Computed values

Calculations on TlZr2BI2 in No. 164 with r2SCAN yield a mean atomic volume of 26 Å³ per atom.

In experiments on MoPt2 (Immm), the volume is 14.77 Å³/atom (diffraction). Calculations on MoPt2 intermetallic in No. 71 with r2SCAN yield a mean atomic volume of 15 Å³ per atom.

Calculations on NaFe2F6 in Cm with r2SCAN+rVV10 yield a mean atomic volume of 13 Å³ per atom.

Calculations on Cs2MnAuAs in P4/nmm with r2SCAN+rVV10 yield a mean atomic volume of 37 Å³ per atom.

Calculations on TiSiO4 in F-43m with PET-OMAD-S (machine-learned potential) yield a mean atomic volume of 21 Å³ per atom.

With r2SCAN, we obtain for the lutetium zirconium sulfide Lu2ZrS4 in No. 65 a mean atomic volume of 21 Å³ per atom.

With r2SCANh, we obtain for Sr2TaO3N in No. 63 a mean atomic volume of 15 Å³ per atom.

Calculations on SrIr2 in Fd-3m (+3% biaxial strain in the (001) plane) with PET-MAD-S 1.6 (machine-learned potential) yield a mean atomic volume of 20 Å³ per atom.

In the lab, unstrained Au (Fm-3m) shows a volume of 16.88 Å³/atom (293 K, diffraction). With PBE+D3(BJ), we obtain for face-centered cubic Au (-2.25% isotropic strain within the (001) plane) a mean atomic volume of 17 Å³ per atom.

Measurements on UBi (Fm-3m) find a volume of 32.22 Å³/atom (diffraction). Calculations on UBi intermetallic in No. 221 with PBE yield a mean atomic volume of 28 Å³ per atom.

When BaTl4 (C2/m) is measured, the volume is 30.98 Å³/atom (293 K, diffraction). Calculations on BaTl4 in C2/m with r2SCAN yield a mean atomic volume of 32 Å³ per atom.

With revPBE, we obtain for AlBNAs in No. 160 (-1% isotropic strain within the (0001) plane) a mean atomic volume of 13 Å³ per atom.

Experimentally, Cs2MoO4 (Pnma) has a volume of 23.15 Å³/atom (diffraction). With PBE, we obtain for the cesium molybdenum oxide Cs2MoO4 in No. 63 a mean atomic volume of 26 Å³ per atom.

Calculations on Cs2MnCrBr6 in I4/mmm with r2SCAN+U+rVV10 yield a mean atomic volume of 31 Å³ per atom.

With BLYP, we obtain for LaGe2NbO8 in I-4m2 a mean atomic volume of 14 Å³ per atom.

Calculations on the potassium manganese sulfide K2Mn3S4 in No. 72 with r2SCAN yield a mean atomic volume of 23 Å³ per atom.

Calculations on BaCo2Ge2O7 in No. 62 with r2SCAN yield a mean atomic volume of 14 Å³ per atom.

Calculations on the vanadium manganese silicide VMnSi4 in No. 123 (spin-unpolarized) with PBE yield a mean atomic volume of 12 Å³ per atom.

Calculations on Nd2CBr2 in No. 164 with r2SCAN+rVV10 yield a mean atomic volume of 26 Å³ per atom.

In the lab, InP (F-43m) shows a volume of 25.03 Å³/atom (diffraction). Calculations on WZ InP with rVV10 yield a mean atomic volume of 27 Å³ per atom.

Calculations on CuPt-ordered In2SbAs with r2SCAN+rVV10 yield a mean atomic volume of 31 Å³ per atom.

Experimentally, unstrained AlAs (F-43m) has a volume of 22.67 Å³/atom (diffraction). Calculations on cubic AlAs (-0.8% isotropic strain within the (111) plane) with r2SCAN yield a mean atomic volume of 23 Å³ per atom.

Calculations on the potassium tin chloride KSnCl3 in No. 11 with r2SCAN+rVV10 yield a mean atomic volume of 30 Å³ per atom.

In experiments on Cs2AgBiCl6 (Fm-3m) at ambient pressure, the volume is 31.43 Å³/atom (293 K, diffraction). Calculations on Cs2AgBiCl6 double perovskite in No. 225 (under an applied pressure of 4 GPa) with MS2 yield a mean atomic volume of 28 Å³ per atom.